{"compound": "orthorhombic tin monosulfide (100)/orthorhombic indium(I) iodide (001)", "method": "r2SCAN+rVV10", "work of separation [J/m²]": 0.357, "shortest distance across [Å]": 3.28, "interface dipole [eV]": -0.308}
{"compound": "MgRh₄CuGa₂", "space_group": "P4/mmm", "method": "r²SCAN", "resistivity times mean free path along worst axis [×10⁻¹⁶ Ω m²]": 12.6}
{"compound": "La₂SnSb", "space_group": "Cmcm", "method": "r2SCAN+rVV10", "reflectance (450 nm) [%]": 41, "reflectance (550 nm) [%]": 40, "reflectance (633 nm) [%]": 42, "reflectance (650 nm) [%]": 42}
{"compound": "PbBiO2Cl", "space_group": "Cmcm", "system": "on the r2SCAN structure", "method": "B3LYP", "calculated band gap [eV]": 3.6, "experiment": "optical gap 2.45 eV (at an unstated temperature, by diffuse reflectance, on a powder)"}
{"compound": "Rb₂BaPa₂S₇", "space_group": "I4/mmm", "method": "r2SCAN+rVV10", "energy above hull [meV/atom]": 10, "cohesive energy [eV/atom]": 5.17, "density [g/cm³]": 4.49, "formation energy with spin-orbit coupling [eV/atom]": -1.920}
{"compound": "Ag₂AlTe₃", "space_group": "Cc", "method": "PET-OMat-S (machine-learned potential)", "formation energy [eV per atom]": -0.2}
{"compound": "TiTaPtAl₅", "space_group": "P4/mmm", "method": "SevenNet-l3i5 (machine-learned potential)", "elastic constant C11 [GPa]": 117.6, "elastic constant C12 [GPa]": 125.6, "elastic constant C13 [GPa]": 69.48, "elastic constant C33 [GPa]": 99.95, "elastic constant C44 [GPa]": 4.36}
{"compound": "PbBi2S4", "space_group": "Pnma", "method": "r2SCAN+rVV10", "calculated least direct gap with spin-orbit coupling [eV]": 0.92}
{"compound": "RaCe2Mn2O7", "space_group": "I4/mmm", "method": "r2SCAN+U", "unscreened plasma energy of free electrons [eV]": 1.56, "least unscreened plasma energy over polarisations [eV]": 0.60, "lowest plasmon [eV]": 1.30, "width of clear window above plasmon [eV]": 0.00, "sunlight absorbed by an opaque piece [%]": 77, "daylight through a 10 nm film [%]": 85}
{"compound": "tetragonal strontium orthotitanate (001) deposited on cubic lithium orthoniobate (100)", "method": "r2SCAN+rVV10 with HSE06 band edges", "valence offset (film less substrate) [eV]": 0.595, "conduction offset (film less substrate) [eV]": -1.35}
{"compound": "Nb2W2O11", "space_group": "R-3m", "system": "sheet, 1 layer", "method": "HSE06+D3", "cleavage energy [J/m²]": 0.5}
{"compound": "Mg₅(BO₃)₃F", "space_group": "Pnma", "system": "S incorporated on the F sublattice, in the growth environment that most promotes this defect", "method": "r2SCAN with HSE06 band edges", "remark": "further charges may be stable", "formation energy with Fermi level at valence band top (charge +3) [eV]": -1.22, "formation energy with Fermi level at valence band top (charge +1) [eV]": 1.58, "formation energy with Fermi level at valence band top (charge 0) [eV]": 3.86, "formation energy with Fermi level at valence band top (charge -1) [eV]": 6.76}
{"compound": "Ti₂WPd", "space_group": "P4/mmm", "method": "r²SCAN", "permittivity at 633 nm (ε1)": -3.6, "permittivity at 633 nm (ε2)": 32}
{"compound": "Cs₂MnRhS₄", "space_group": "C2/c", "method": "r2SCAN+rVV10 shifted to the HSE06 gap", "refractive index at 589 nm (at 11° from c)": 1.67, "refractive index at 589 nm (at 38° from a)": 1.89, "refractive index at 589 nm (at 7° from b)": 2.78}
{"compound": "FeCo₂PtNi₄", "space_group": "Pmmm", "method": "AM05", "density of states within about 0.4 eV of the Fermi level [states/eV per atom]": 1.150, "spin polarisation near the Fermi level [%]": -56.29, "largest spin moment on one atom [μB]": 2.676}
{"compound": "Sr₂SnO(PO₄)₂", "space_group": "C2/c", "method": "r²SCAN", "rms displacement along one axis at 0 K (Sr) [Å]": 0.043, "rms displacement along one axis at 0 K (Sn) [Å]": 0.031, "rms displacement along one axis at 0 K (P) [Å]": 0.040, "rms displacement along one axis at 0 K (O) [Å]": 0.059}